At the r2SCAN level, Sc4Ti3O12 in P1 shows a lattice vibrational entropy at 50 K of 11 J/(mol K), a lattice vibrational entropy at 100 K of 57 J/(mol K), a lattice vibrational entropy at 200 K of 186 J/(mol K), a lattice vibrational entropy at 298 K of 312 J/(mol K), a lattice vibrational entropy at 600 K of 591 J/(mol K) and a lattice vibrational entropy at 1000 K of 821 J/(mol K). At the r²SCAN+U level, Co$_3$O$_2$F$_4$ in P2$_1$/c shows a lattice vibrational entropy at 50 K of 7.2 J/(mol K), a lattice vibrational entropy at 100 K of 38.7 J/(mol K), a lattice vibrational entropy at 200 K of 117.9 J/(mol K), a lattice vibrational entropy at 298 K of 184.5 J/(mol K), a lattice vibrational entropy at 600 K of 324.9 J/(mol K) and a lattice vibrational entropy at 1000 K of 435.6 J/(mol K). At the r2SCAN level, BaHfN2 in P4/nmm shows a lattice vibrational entropy at 50 K of 12.8 J/(mol K), a lattice vibrational entropy at 100 K of 37.2 J/(mol K), a lattice vibrational entropy at 200 K of 77.6 J/(mol K), a lattice vibrational entropy at 298 K of 108.4 J/(mol K), a lattice vibrational entropy at 600 K of 170.8 J/(mol K) and a lattice vibrational entropy at 1000 K of 220.0 J/(mol K). According to r²SCAN+rVV10, CrNbSe4S in P21/m has a lattice vibrational entropy at 50 K of 20.3 J/(mol K), a lattice vibrational entropy at 100 K of 69.3 J/(mol K), a lattice vibrational entropy at 200 K of 156.8 J/(mol K), a lattice vibrational entropy at 298 K of 219.1 J/(mol K), a lattice vibrational entropy at 600 K of 336.0 J/(mol K) and a lattice vibrational entropy at 1000 K of 424.2 J/(mol K). According to r2SCAN, AgRuF$_6$ in R$\bar{3}$ has a lattice vibrational entropy at 50 K of 43.2 J/(mol K), a lattice vibrational entropy at 100 K of 94.4 J/(mol K), a lattice vibrational entropy at 200 K of 176.8 J/(mol K), a lattice vibrational entropy at 298 K of 238.4 J/(mol K), a lattice vibrational entropy at 600 K of 364.0 J/(mol K) and a lattice vibrational entropy at 1000 K of 462.4 J/(mol K). At the r2SCAN level, D022 tantalum trialuminide (TaAl3) shows a lattice vibrational entropy at 50 K of 4.0 J/(mol K), a lattice vibrational entropy at 100 K of 20.8 J/(mol K), a lattice vibrational entropy at 200 K of 61.2 J/(mol K), a lattice vibrational entropy at 298 K of 93.6 J/(mol K), a lattice vibrational entropy at 600 K of 158.4 J/(mol K) and a lattice vibrational entropy at 1000 K of 208.4 J/(mol K). At the r²SCAN+U level, Ca3V2Si3O12 in P-1 shows a lattice vibrational entropy at 50 K of 8 J/(mol K), a lattice vibrational entropy at 100 K of 46 J/(mol K), a lattice vibrational entropy at 200 K of 170 J/(mol K), a lattice vibrational entropy at 298 K of 290 J/(mol K), a lattice vibrational entropy at 600 K of 570 J/(mol K) and a lattice vibrational entropy at 1000 K of 808 J/(mol K). According to r²SCAN+U, iron(III) phosphite (Fe2(HPO3)3) in P6$_3$/m has a lattice vibrational entropy at 50 K of 20 J/(mol K), a lattice vibrational entropy at 100 K of 68 J/(mol K), a lattice vibrational entropy at 200 K of 168 J/(mol K), a lattice vibrational entropy at 298 K of 255 J/(mol K), a lattice vibrational entropy at 600 K of 461 J/(mol K) and a lattice vibrational entropy at 1000 K of 646 J/(mol K). At the r2SCAN level, Mg$_2$CdZn$_2$S$_5$ in I$\bar{4}$m2 shows a lattice vibrational entropy at 50 K of 35 J/(mol K), a lattice vibrational entropy at 100 K of 96 J/(mol K), a lattice vibrational entropy at 200 K of 209 J/(mol K), a lattice vibrational entropy at 298 K of 294 J/(mol K), a lattice vibrational entropy at 600 K of 458 J/(mol K) and a lattice vibrational entropy at 1000 K of 584 J/(mol K). According to r²SCAN+rVV10, ZrSiTe$_4$ in Cmc2$_1$ has a lattice vibrational entropy at 50 K of 36.0 J/(mol K), a lattice vibrational entropy at 100 K of 93.6 J/(mol K), a lattice vibrational entropy at 200 K of 177.6 J/(mol K), a lattice vibrational entropy at 298 K of 232.8 J/(mol K), a lattice vibrational entropy at 600 K of 334.2 J/(mol K) and a lattice vibrational entropy at 1000 K of 410.4 J/(mol K). At the r2SCAN level, Co$_6$GaAl$_5$ in Cmmm shows a lattice vibrational entropy at 50 K of 6 J/(mol K), a lattice vibrational entropy at 100 K of 48 J/(mol K), a lattice vibrational entropy at 200 K of 163 J/(mol K), a lattice vibrational entropy at 298 K of 260 J/(mol K), a lattice vibrational entropy at 600 K of 454 J/(mol K) and a lattice vibrational entropy at 1000 K of 602 J/(mol K). According to r²SCAN+rVV10, scandium(III) sulfide (Sc2S3) in P$\bar{3}$m1 has a lattice vibrational entropy at 50 K of 8.0 J/(mol K), a lattice vibrational entropy at 100 K of 34.0 J/(mol K), a lattice vibrational entropy at 200 K of 88.5 J/(mol K), a lattice vibrational entropy at 298 K of 130.5 J/(mol K), a lattice vibrational entropy at 600 K of 212.5 J/(mol K) and a lattice vibrational entropy at 1000 K of 275.0 J/(mol K). In the lab, Sc2S3 (Fddd) shows a standard entropy of 29.5 cal/(mol K) (298 K). According to r²SCAN+U, BiCoRuO6 in P312 has a lattice vibrational entropy at 50 K of 13.5 J/(mol K), a lattice vibrational entropy at 100 K of 44.1 J/(mol K), a lattice vibrational entropy at 200 K of 112.5 J/(mol K), a lattice vibrational entropy at 298 K of 172.8 J/(mol K), a lattice vibrational entropy at 600 K of 307.8 J/(mol K) and a lattice vibrational entropy at 1000 K of 416.7 J/(mol K). At the r2SCAN level, BeAl$_2$SiN$_4$ in I$\bar{4}$2m shows a lattice vibrational entropy at 50 K of 0.8 J/(mol K), a lattice vibrational entropy at 100 K of 6.4 J/(mol K), a lattice vibrational entropy at 200 K of 33.6 J/(mol K), a lattice vibrational entropy at 298 K of 68.8 J/(mol K), a lattice vibrational entropy at 600 K of 168.8 J/(mol K) and a lattice vibrational entropy at 1000 K of 260.8 J/(mol K). At the r2SCAN level, SrCa$_4$O$_5$ in C2/m shows a lattice vibrational entropy at 50 K of 7 J/(mol K), a lattice vibrational entropy at 100 K of 42 J/(mol K), a lattice vibrational entropy at 200 K of 137 J/(mol K), a lattice vibrational entropy at 298 K of 215 J/(mol K), a lattice vibrational entropy at 600 K of 375 J/(mol K) and a lattice vibrational entropy at 1000 K of 500 J/(mol K). At the r²SCAN+U+rVV10 level, NiSn2F6 in P-3 shows a lattice vibrational entropy at 50 K of 34.2 J/(mol K), a lattice vibrational entropy at 100 K of 91.8 J/(mol K), a lattice vibrational entropy at 200 K of 195.3 J/(mol K), a lattice vibrational entropy at 298 K of 271.8 J/(mol K), a lattice vibrational entropy at 600 K of 419.4 J/(mol K) and a lattice vibrational entropy at 1000 K of 531.9 J/(mol K). At the r2SCAN level, grandidierite MgAl$_3$SiO$_6$(BO$_3$) shows a lattice vibrational entropy at 50 K of 3 J/(mol K), a lattice vibrational entropy at 100 K of 24 J/(mol K), a lattice vibrational entropy at 200 K of 94 J/(mol K), a lattice vibrational entropy at 298 K of 172 J/(mol K), a lattice vibrational entropy at 600 K of 366 J/(mol K) and a lattice vibrational entropy at 1000 K of 538 J/(mol K). At the r²SCAN+rVV10 level, Rb$_2$PbPuSe$_4$ in P2/m shows a lattice vibrational entropy at 50 K of 70.4 J/(mol K), a lattice vibrational entropy at 100 K of 168.8 J/(mol K), a lattice vibrational entropy at 200 K of 294.4 J/(mol K), a lattice vibrational entropy at 298 K of 371.2 J/(mol K), a lattice vibrational entropy at 600 K of 509.6 J/(mol K) and a lattice vibrational entropy at 1000 K of 611.2 J/(mol K). At the r²SCAN+rVV10 level, CdBeTe2 in Cm shows a lattice vibrational entropy at 50 K of 26.8 J/(mol K), a lattice vibrational entropy at 100 K of 62.4 J/(mol K), a lattice vibrational entropy at 200 K of 113.2 J/(mol K), a lattice vibrational entropy at 298 K of 148.4 J/(mol K), a lattice vibrational entropy at 600 K of 214.4 J/(mol K) and a lattice vibrational entropy at 1000 K of 264.8 J/(mol K). According to r²SCAN+rVV10, Bi$_8$Te$_9$ in R$\bar{3}$m has a lattice vibrational entropy at 50 K of 197 J/(mol K), a lattice vibrational entropy at 100 K of 427 J/(mol K), a lattice vibrational entropy at 200 K of 702 J/(mol K), a lattice vibrational entropy at 298 K of 869 J/(mol K), a lattice vibrational entropy at 600 K of 1163 J/(mol K) and a lattice vibrational entropy at 1000 K of 1379 J/(mol K). Experimentally, it has a standard entropy of 896.9 J/(mol K) (powder, 298 K, EMF of concentration cells). According to r2SCAN, Ba(AsF$_6$)F in P$\bar{1}$ has a lattice vibrational entropy at 50 K of 31.5 J/(mol K), a lattice vibrational entropy at 100 K of 81.0 J/(mol K), a lattice vibrational entropy at 200 K of 165.6 J/(mol K), a lattice vibrational entropy at 298 K of 231.3 J/(mol K), a lattice vibrational entropy at 600 K of 369.9 J/(mol K) and a lattice vibrational entropy at 1000 K of 479.7 J/(mol K). According to r²SCAN+rVV10, KBiGeS$_4$ in P2$_1$/c has a lattice vibrational entropy at 50 K of 38.5 J/(mol K), a lattice vibrational entropy at 100 K of 96.6 J/(mol K), a lattice vibrational entropy at 200 K of 185.5 J/(mol K), a lattice vibrational entropy at 298 K of 247.1 J/(mol K), a lattice vibrational entropy at 600 K of 364.0 J/(mol K) and a lattice vibrational entropy at 1000 K of 451.5 J/(mol K). At the r2SCAN level, calcium pyroborate (Ca2B2O5) in P2$_1$2$_1$2$_1$ shows a lattice vibrational entropy at 50 K of 6.3 J/(mol K), a lattice vibrational entropy at 100 K of 31.5 J/(mol K), a lattice vibrational entropy at 200 K of 90.9 J/(mol K), a lattice vibrational entropy at 298 K of 142.2 J/(mol K), a lattice vibrational entropy at 600 K of 260.1 J/(mol K) and a lattice vibrational entropy at 1000 K of 362.7 J/(mol K). Experiment gives Ca2B2O5 (phase not stated) a standard entropy of 145.1 J/(mol K) (298 K). According to r²SCAN+rVV10, L-antimony(III) oxyfluoride (SbOF) has a lattice vibrational entropy at 50 K of 10.5 J/(mol K), a lattice vibrational entropy at 100 K of 28.5 J/(mol K), a lattice vibrational entropy at 200 K of 58.8 J/(mol K), a lattice vibrational entropy at 298 K of 81.6 J/(mol K), a lattice vibrational entropy at 600 K of 128.7 J/(mol K) and a lattice vibrational entropy at 1000 K of 165.6 J/(mol K). According to r2SCAN, indium nitrate (In(NO3)3) in Cc has a lattice vibrational entropy at 50 K of 34 J/(mol K), a lattice vibrational entropy at 100 K of 94 J/(mol K), a lattice vibrational entropy at 200 K of 190 J/(mol K), a lattice vibrational entropy at 298 K of 263 J/(mol K), a lattice vibrational entropy at 600 K of 424 J/(mol K) and a lattice vibrational entropy at 1000 K of 568 J/(mol K). At the r²SCAN+rVV10 level, Ba$_2$OI$_2$ in Ibam shows a lattice vibrational entropy at 50 K of 50.5 J/(mol K), a lattice vibrational entropy at 100 K of 108.0 J/(mol K), a lattice vibrational entropy at 200 K of 181.0 J/(mol K), a lattice vibrational entropy at 298 K of 227.5 J/(mol K), a lattice vibrational entropy at 600 K of 312.5 J/(mol K) and a lattice vibrational entropy at 1000 K of 376.0 J/(mol K). According to r2SCAN, calcium carbonate-IIIb (CaCO3) has a lattice vibrational entropy at 50 K of 5.0 J/(mol K), a lattice vibrational entropy at 100 K of 22.5 J/(mol K), a lattice vibrational entropy at 200 K of 59.5 J/(mol K), a lattice vibrational entropy at 298 K of 88.0 J/(mol K), a lattice vibrational entropy at 600 K of 152.5 J/(mol K) and a lattice vibrational entropy at 1000 K of 208.5 J/(mol K). In the lab, CaCO3 (calcite, R-3c) shows a standard entropy of 91.7 J/(mol K) (single crystal, 298 K). At the r²SCAN+rVV10 level, Ac$_2$GeCl$_2$ in P$\bar{3}$m1 shows a lattice vibrational entropy at 50 K of 31.0 J/(mol K), a lattice vibrational entropy at 100 K of 84.0 J/(mol K), a lattice vibrational entropy at 200 K of 158.5 J/(mol K), a lattice vibrational entropy at 298 K of 206.0 J/(mol K), a lattice vibrational entropy at 600 K of 291.5 J/(mol K) and a lattice vibrational entropy at 1000 K of 355.0 J/(mol K). At the r2SCAN level, Sc$_3$PbC in Pm$\bar{3}$m shows a lattice vibrational entropy at 50 K of 12.0 J/(mol K), a lattice vibrational entropy at 100 K of 41.5 J/(mol K), a lattice vibrational entropy at 200 K of 95.5 J/(mol K), a lattice vibrational entropy at 298 K of 136.5 J/(mol K), a lattice vibrational entropy at 600 K of 217.0 J/(mol K) and a lattice vibrational entropy at 1000 K of 279.5 J/(mol K). At the r²SCAN+rVV10 level, Rb$_3$Sc$_3$ThTe$_8$ in R$\bar{3}$m shows a lattice vibrational entropy at 50 K of 125 J/(mol K), a lattice vibrational entropy at 100 K of 298 J/(mol K), a lattice vibrational entropy at 200 K of 530 J/(mol K), a lattice vibrational entropy at 298 K of 672 J/(mol K), a lattice vibrational entropy at 600 K of 930 J/(mol K) and a lattice vibrational entropy at 1000 K of 1120 J/(mol K). At the r2SCAN level, dimolybdenum carbide (Mo2C) in P$\bar{3}$1m shows a lattice vibrational entropy at 50 K of 3.6 J/(mol K), a lattice vibrational entropy at 100 K of 18.0 J/(mol K), a lattice vibrational entropy at 200 K of 45.9 J/(mol K), a lattice vibrational entropy at 298 K of 67.8 J/(mol K), a lattice vibrational entropy at 600 K of 113.4 J/(mol K) and a lattice vibrational entropy at 1000 K of 150.0 J/(mol K). Experiment gives Mo2C (phase not stated) a standard entropy of 65.82 J/(mol K) (298.15 K). At the r²SCAN+U level, InWO$_4$ in P2$_1$/c shows a lattice vibrational entropy at 50 K of 7.8 J/(mol K), a lattice vibrational entropy at 100 K of 30.0 J/(mol K), a lattice vibrational entropy at 200 K of 78.0 J/(mol K), a lattice vibrational entropy at 298 K of 120.0 J/(mol K), a lattice vibrational entropy at 600 K of 210.0 J/(mol K) and a lattice vibrational entropy at 1000 K of 282.6 J/(mol K).